DFT results

Task: estimate the r²SCAN result for O4Rb3Ta [No. 121] (remark: without LO-TO splitting).
Answer: highest-frequency Γ mode without LO–TO splitting 828 cm-1

Q: What does PBEsol give for calcium acetylide-I (remark: without LO-TO splitting)?
A: The highest-frequency Γ mode without LO–TO splitting is 1876 cm-1.
As measured, CaC2 (I4/mmm) has a highest zone-centre phonon of 1860 cm⁻¹ (powder).